Within r2SCAN, an YPt2/Si(110) stack is found to have an interfacial energy σ of -0.04 J m-2.
Within r2SCAN+SOC, Hf3Fe2Co [P4/mmm] is found to have a magnetic anisotropy constant K of 1.58 MJ/m³ and a magnetic anisotropy ΔE of 0.31 meV per magnetic atom.
Within r2SCAN, xanthoconite Ag3AsS3 is found to have an effective hole mass parallel to b of 0.77 m_0, a hole band mass in a direction inclined at 5° to [100] of 1.0 m_0 and a hole eff. mass (5° from ab-plane normal) of 5.4 m_0.
Within r2SCAN+rVV10 and r2SCAN, Sr3Si2P4 [C2/c] is found to have a Frohlich constant for electrons of 0.907, an E_b (electron polaron) of 28 meV, a m*_pol (electron) of 0.49 m_0, a Frohlich coupling strength for holes of 1.57, a hole-polaron binding energy E_b of 50 meV and a polaron mass for holes of 1.9 m_0.
Within r2SCAN+rVV10, tetragonal ZnSnP2(101) covered by hexagonal AuSn(10-10) (remark: this method failed a lab check: work of separation) is found to have a W_sep of 1.16 J m-2.
Within r2SCAN, sulfohalite (Na6(SO4)2ClF) is found to have a formation energy of -2.10 eV atom⁻¹.
Within r2SCAN, CaMgSi [F-43m] is found to have a calculated band gap of 0.90 eV. In experiments on CaMgSi (Pnma), the band gap is 0.26 eV (photoemission).
Tl2CaP2O6 [R-3m] was studied in r2SCAN shifted to the HSE06 gap, where its absorption threshold for vertical transitions at α = 1 μm⁻¹ equals 5.12 eV, its calculated optical absorption onset relative to E_g equals 0.44 eV, its absorption threshold for vertical transitions at α = 10 μm⁻¹ equals 5.21 eV, its optical absorption coefficient for vertical transitions at a wavelength of 589 nm equals 0.00 per μm and its ideal PCE at 0.5 μm absorber thickness (direct transitions only) equals 0.0 %.
Sc6Fe2Te [Immm] was studied in r2SCAN, where its magnitude of the spin contribution to the scandium magnetic moment in the presence of SOC equals 0.27 μB and its total spin moment (SOC included) equals 1.09 μB per formula unit.
Within r2SCAN+U shifted to the HSE06 gap, Co2(OH)3Cl [C2/m] is found to have a refractive index n (λ → ∞) of 1.73, an electronic part of the relative permittivity (ε_el) of 2.99, a real refractive index (589 nm) of 1.75, a Δn (long-wavelength limit) of 0.018, a birefringence at 589 nm of 0.019 and an Abbe value of 46.
Mn2FePt8 [C2/m] was studied in r2SCAN, where its spontaneous magnetization equals 0.32 T and its spin polarization at the Fermi level equals -23 %.
Within r2SCAN, Li3CeSb2 [P-3m1] (at 600 K) is found to have a lattice thermal conductivity of 2.1 W/mK, an isotopically pure lattice thermal conductivity of 2.1 W/mK, a lattice thermal conductivity of a polycrystal with 100 nm grains of 1.7 W/mK, a phonon thermal diffusivity of 1.2 mm²/s, a ρc_v of 1.77 MJ/(m³ K) and a mode-heat-capacity-weighted average anharmonic linewidth as a percentage of frequency of 6.7.
Within r2SCAN, CsPu2F8 [C2/m] is found to have a formation energy of -3.91 eV atom⁻¹.
Within HSE06, LuInNb2O8 [Cm] is found to have a calculated smallest direct gap of 5.535 eV.
Sr2Al3Ge [R-3m] was studied in r2SCAN, where its principal EFG component V_zz at the Sr site equals -2.20 ×10²¹ V/m², its EFG asymmetry (Sr) equals 0.00, its magnitude of the Sr quadrupole coupling constant equals 16.2 MHz, its highest ν_NQR(Sr) equals 2.71 MHz, its principal EFG component V_zz at the Al site equals 2.03 ×10²¹ V/m² and its EFG asymmetry (Al) equals 0.63.
Ca3Rh [P63/m] was studied in r2SCAN, where its minimum calcium–rhodium bond distance d_min equals 3.02 Å.
Within r2SCAN, YMnNiSi2 [P4/nmm] is found to have a formation energy of -0.76 eV atom⁻¹.
CdGeAs2 [I-42d] (temperature: 300, grain: 50) was studied in Boltzmann equation in PET-MAD, on a structure that the potential relaxed and DFT didn't, where its orientationally averaged lattice thermal conductivity κ_lat with grain-boundary scattering (d = 50 nm, T = 300 K, ML potential, BTE) equals 2.58 W/mK.
Within r2SCAN with HSE06 band edges, Va_O in Zn2SnO4 [Cmmm] (Wyckoff 4j, x = 0, y = 0.28, z = 0.5) (remark: further charges may be stable) is found to have a transition level ε(0/2+) measured from the VBM of 1.86 eV and a transition level ε(0/2+) measured down from the CBM of 0.62 eV.
Within LDA, MgZn5O6 [P-3m1] (+1% [0001] uniaxial strain) is found to have a calculated band gap of 1.26 eV.
Ba3Ho2Cu2PtO10 [C2/m] was studied in r2SCAN, where its incompressibility equals 119 GPa.
Within r2SCAN, Ag3Bi3ZrS8 [R-3m] (remark: has imaginary modes; without LO-TO splitting) is found to have a highest optical phonon frequency at Γ of 295 cm⁻¹.
A sheet of Pt2S3Se [Cm] (2 layers) was studied in r2SCAN+D3(BJ)+SOC, where its cleavage energy E_cl equals 0.47 J m-2.
Sn_Cu in kesterite Cu2BeSnSe4 (direct coordinates 0 0.5 0.25, Wyckoff symbol 2c) was studied in r2SCAN with HSE06 band edges (remark: further charges may be stable), where its transition level ε(2+/3+) measured from the VBM equals 0.17 eV, its transition level ε(2+/3+) measured down from the CBM equals 1.03 eV, its transition level ε(+/2+) measured from the VBM equals 0.37 eV, its transition level ε(+/2+) measured down from the CBM equals 0.83 eV, its transition level ε(0/+) measured from the VBM equals 1.19 eV and its transition level ε(0/+) measured down from the CBM equals 0.01 eV.